First-principles data

According to r²SCAN+rVV10, amorphous Si63Ti25B12 oxide (remark: a learned potential made the glass) has a P-wave velocity V$_{P}$ of 4.90 km s⁻¹ and a transverse speed of sound of 2.99 km s⁻¹.
According to r²SCAN+rVV10, amorphous Si₂₈.₄Ca₁₀.₉B₂.₅O₃₂N₂₆.₂ (remark: a learned potential made the glass) has a P-wave velocity V$_{P}$ of 7.02 km s⁻¹ and a transverse speed of sound of 3.98 km s⁻¹.
At the optB86b-vdW level, CoSb$_{3}$ skutterudite shows a compressional wave velocity v$_{p}$ of 4.72 km s⁻¹, a transverse sound velocity v$_{t}$ of 2.81 km s⁻¹ and a Debye temperature θ$_{D}$ of 323 K. In the lab, it shows a longitudinal speed of sound of 4590 m/s (skutterudite), a transverse speed of sound of 2.64 km/s and a Debye temperature of 306 K (from elastic constants, from measured speeds of sound).